DFT results

Ti₂GaN (#194)
functional: r²SCANh
length of lattice vector a: 2.985 angstrom
unit cell dimension c: 13.261 angstrom
experiment: a = 3, c = 13.3 Å

Co2UN2 (Cmcm)
functional: DFT-r2SCAN
enthalpy of formation: -0.79 eV/atom

Sc2Pt2GaAl3 (Cm)
functional: DFT-r2SCAN
incompressibility: 125 GPa

Sr₄CaAg (#123)
functional: DFT-r2SCAN
Ca-site field-gradient asymmetry parameter: 0.00
Ag-site field-gradient asymmetry parameter: 0.00

CaZnZr₂N₄ (#63)
functional: DFT-r2SCAN
centroid of the Ca-projected phonon DOS: 179 1/cm
centroid of the Zn-projected phonon DOS: 221 1/cm
centroid of the Zr-projected phonon DOS: 196 1/cm
centroid of the N-projected phonon DOS: 467 1/cm

pyrochlore gadolinium stannate
functional: r²SCAN+U, at the ground state's structure
Ce(III) 5d level depth below EC (est.): -0.65 eV

Sb2O3 (Fd-3m)
functional: DFT-PBE
volume per atom: 19.4 Å^3/atom
experiment: volume = 17.34 Å³/atom (diffraction)

Ti₄Ni₃ (#191)
functional: PET-OMat-S (machine-learned potential)
volume per atom: 13.8 Å^3/atom